DFT results

Formula; lab value; Functional; Bandgap calculated with the r²SCAN0 hybrid functional [eV]
chalcopyrite CuBS2; optical gap 3.61 eV (at an unstated temperature, by diffuse reflectance, on a powder); r2SCAN0; 3.62